Ta5Nb4Sn2 (P-1) by DFT-r2SCAN => nearest-neighbour Ta–Ta distance 2.78 Å, Ta–Nb nearest-neighbor distance 2.80 Å, Nb–Sn nearest-neighbor distance 2.85 Å
Pd2AgSn (P4/mmm) by DFT (LDA) (remark: doubtful) => average band velocity magnitude at EF 6.668 10⁵ m/s
CuₓAg₁₋ₓInTe₂ (x = 0.25) (I4̄2d, No. 122), random alloy by DFT-HSE06 => calculated bandgap energy 0.99 eV
VAgSb (P4/nmm) by DFT-r2SCAN => Sb 5p orbital occupancy per atom 3.5, occupied Sb 5p band center relative to the Fermi level -3.57 eV
rhombohedral TiPb₄Ge₃O₁₂ (R3m, No. 160) by DFT-HSE06 => calculated bandgap energy 1.94 eV
BaErCuS3 (Cmcm) by DFT-r2SCAN (remark: without LO-TO splitting) => maximum zone-center phonon frequency (no LO-TO splitting) 323 1/cm
hexagonal ReInBaO₆ (P6̄c2, No. 188) by r²SCANh => calculated bandgap energy 2.61 eV
Mg2NiIn2 (I41/amd) by DFT-r2SCAN => average Bader volume per Mg atom 7.5 Å^3, average Bader volume per Ni atom 22.2 Å^3, average Bader volume per In atom 32.4 Å^3
triclinic C₆H₄BaN₂O₅ (P1̄, No. 2) by r²SCAN+rVV10 => electron m* at 4° relative to the a axis 3.2 m₀, electron effective mass along an axis tilted 12 degrees from [111] 11 m₀
Rh2Cu4Al9 (P-3m1) by SevenNet-0 (machine-learned potential) => enthalpy of formation -0.47 eV atom⁻¹
tetragonal IrZr₂ (I4/mcm, No. 140) by DFT-r2SCAN (remark: metallic, and in good metals electrons carry most of the heat) => Wiedemann-Franz electronic thermal conductivity κel at room temperature in PBEsol with spin-orbit coupling 4.1 W/(m K), ratio of bulk modulus to shear modulus 4.19, vl 4.26 km s⁻¹, shear-wave speed cs 1.81 km s⁻¹, mean sound speed 2.05 km s⁻¹, θ_Debye 224 K, κph,min 0.59 W/(m K); vs experiment: Debye temperature = 209 K (tetragonal CuAl2 type, calorimetric, low-temperature specific heat)
C12H36AlCl3O6S6 (R-3) by r²SCAN+rVV10 => E_hull 134 meV/atom, cohesion energy 3.87 eV atom⁻¹, D_calc 1.53 g cm⁻³
tetragonal FeTbSi (P4/nmm, No. 129) by DFT-r2SCAN => modulus of rigidity 48 GPa, E 123 GPa
monoclinic Au₂Cu₂Ni (C2/m, No. 12) by DFT-r2SCAN => modulus of rigidity 37.8 GPa, E 106 GPa, negative ratio of transverse to axial strain 0.40, D_calc 14 g cm⁻³, B 169 GPa, universal anisotropy 2.4
rhombohedral Lu₃S₂ (R3̄m, No. 166) by DFT-HSE06 => volume 22.4 A^3/atom
rhombohedral MoTi₄ (R3̄m, No. 166) by DFT-r2SCAN => ab-plane electron-phonon resistivity at room temperature 52.06 uOhm cm, phonon-limited electrical resistivity ρc at room temperature 45.64 uOhm cm, electron-phonon coupling strength λ 0.560, electron MFP at room temperature 3.365 nm; vs experiment: Ti0.8Mo0.2 (alloy, Im-3m): resistivity = 118 μΩ cm (298 K)
rhombohedral CuCo₃Mo₃ (R3m, No. 160) by SevenNet-0 (machine-learned potential) => G_VRH 23.43 GPa, VRH-averaged elastic modulus E 67.22 GPa, elastic stiffness coefficient c11 249.6 GPa, elastic stiffness coefficient c12 162.3 GPa, elastic stiffness coefficient c13 126.5 GPa, elastic stiffness coefficient c33 223.2 GPa
monoclinic BiSrO₃ (C2/c, No. 15) by DFT-r2SCAN => strontium electric field gradient (Vzz) -5.75 ×10²¹ V/m², EFG asymmetry parameter η at the Sr site 0.97, absolute value of the nuclear quadrupole coupling constant of strontium 42.4 MHz, position of the highest-frequency peak in the strontium NQR spectrum 6.50 MHz
monoclinic SnYF₇ (P2₁/c, No. 14), Hᵢ center by r²SCAN with HSE06 band edges => ZPL position for hole capture by a center of charge -1 5.33 eV, reorganization energy for hole capture by the q = -1 defect 3.29 eV, PL band maximum ħω_max for radiative capture of a VBM hole in charge state -1 2.04 eV, emission FWHM at room temperature for hole capture in charge state -1 1.10 eV
orthorhombic In₄Rh₂LaSr (Amm2, No. 38) by DFT-r2SCAN => L* 74, color coordinate a* 2, b* coordinate in CIELAB colour space -1, chroma C* 2
orthorhombic SZO (Pnma, No. 62) by DFT-r2SCAN => mean Bader effective charge QB of Sr 1.62 e, mean Bader effective charge QB of Zr 2.65 e, mean Bader effective charge QB of O -1.42 e
wurtzite GaN (P63mc), F on N's site next to Si on Ga's site by DFT-HSE06 => binding energy Eb (F_N•• + Si_Ga• ⇌ (F_N–Si_Ga)•••, isolated defects minus complex) -1.34 eV, binding energy Eb (F_N× + Si_Ga• ⇌ (F_N–Si_Ga)•, isolated defects minus complex) -0.10 eV
β-Al₂Ca₃N₄, Mg_Al center, at the chemical potential limit most favorable to the defect by r²SCAN with HSE06 band edges (remark: further charges may be stable) => defect formation energy at the valence band maximum (q = 0) 1.48 eV, defect formation energy at the valence band maximum (q = -1) 2.23 eV
tetragonal AgCu₇ (P4/mmm, No. 123) by DFT-r2SCAN => modulus of rigidity 50.1 GPa, E 136 GPa, negative ratio of transverse to axial strain 0.35, D_calc 9.40 g cm⁻³, B 153 GPa, universal anisotropy 1.8
cubic Ni₄TaMg (F4̄3m, No. 216) by DFT-r2SCAN => volume-normalized absorption cross section of a small nanosphere in water (400–700 nm) 12 μm²/μm³, volume-normalized absorption cross section of a small nanosphere in water (700–1350 nm) 4.0 μm²/μm³
cubic Ga₁₂Mg (Im3̄, No. 204) by DFT-r2SCAN => reflectivity at 450 nm 90 %, reflectivity at 550 nm 91 %, reflectivity at 633 nm 91 %, reflectivity at 650 nm 91 %
trigonal Ga₂In₄N₃As₃ (P3m1, No. 156) by PET-OMat-S (machine-learned potential) => lowest Γ-point phonon frequency excluding acoustic modes (imaginary reported as negative) 28.18 1/cm
monoclinic OsSbSe (P2₁/c, No. 14), Hᵢ center, at the chemical potential limit most favorable to the defect by r²SCAN with HSE06 band edges => defect formation energy at the valence band maximum (q = +1) 0.60 eV, defect formation energy at the valence band maximum (q = 0) 1.93 eV, defect formation energy at the valence band maximum (q = -1) 3.28 eV
tetragonal Al₅CuTa₂ (P4/mmm, No. 123) by DFT (LDA) => volume 15.0 A^3/atom
rhombohedral IrBa₃NaO₆ (R3̄c, No. 167) by PBEsol+U => total (electronic + ionic) dielectric constant 17.4
orthorhombic SrAs (Immm, No. 71) by r²SCAN + SOC => SOC-induced valence-band spin splitting 0.00 meV, α (VB spin splitting) 0.00 eV Å, SOC-induced conduction-band spin splitting 0.00 meV, conduction-band spin-splitting coefficient α 0.00 eV Å
monoclinic ZnCu₂GeTe₃S (Cm, No. 8), Mg_Cu center by r²SCAN+rVV10 with HSE06 band edges => (+/0) donor level above the valence band 0.47 eV, (+/0) donor level below the conduction band 0.02 eV